[lab-measured] C10H8IN3NiO (C2/m, 96 atoms per cell, 100 K, diffraction): cell volume V = 1180 Å³
[lab-measured] NaVCdO4 (Cmcm, 28 atoms per cell, diffraction): cell volume V = 369 Å³
[lab-measured] Ba5Yb8Zn4O21 (I4/m, Z = 2, diffraction): cell volume V = 1050 Å³
[lab-measured] Sn (I4/mmm, 2 atoms per cell, diffraction): cell volume V = 59 Å³
[lab-measured] C7H11N3O (P21/m, Z = 2, 123 K, diffraction): cell volume V = 400 Å³
[lab-measured] Nd2Zr2O7 (pyrochlore, Fd-3m, Z = 8): cell volume V = 1210 Å³
[lab-measured] NiS (NiAs type, P63/mmc, Z = 2, 0 K, low-temperature antiferromagnetic phase, at absolute zero): cell volume V = 55 Å³
[lab-measured] NaMg3Al6B3Si6O27(OH)4 (dravite (tourmaline), R3m, hexagonal axes, Z = 3, 298 K): cell volume V = 1590 Å³
[lab-measured] Na3RhN6O12 (R-3m, hexagonal axes, 66 atoms per cell, diffraction): cell volume V = 813 Å³
[lab-measured] Ti6Ni16Si7 (G phase, Mg6Mn23 type, Fm-3m, 116 atoms per cell): cell volume V = 1410 Å³
[lab-measured] ZnS (sphalerite, F-43m, 8 atoms per cell): cell volume V = 158 Å³
[lab-measured] Mg13Ir3 (R-3c, hexagonal axes, 96 atoms per cell, diffraction): cell volume V = 1890 Å³
[lab-measured] NbN (Fm-3m, 8 atoms per cell, experiment quoted from Brauer): cell volume V = 85 Å³
[lab-measured] PdBr2 (C2/c, Z = 4, diffraction): cell volume V = 329 Å³
[lab-measured] Sr6Sb6S17 (P212121, 116 atoms per cell, diffraction): cell volume V = 2910 Å³
[lab-measured] Sr4Mn3Ge3O15 (P63/m, Z = 2, 293 K, diffraction): cell volume V = 664 Å³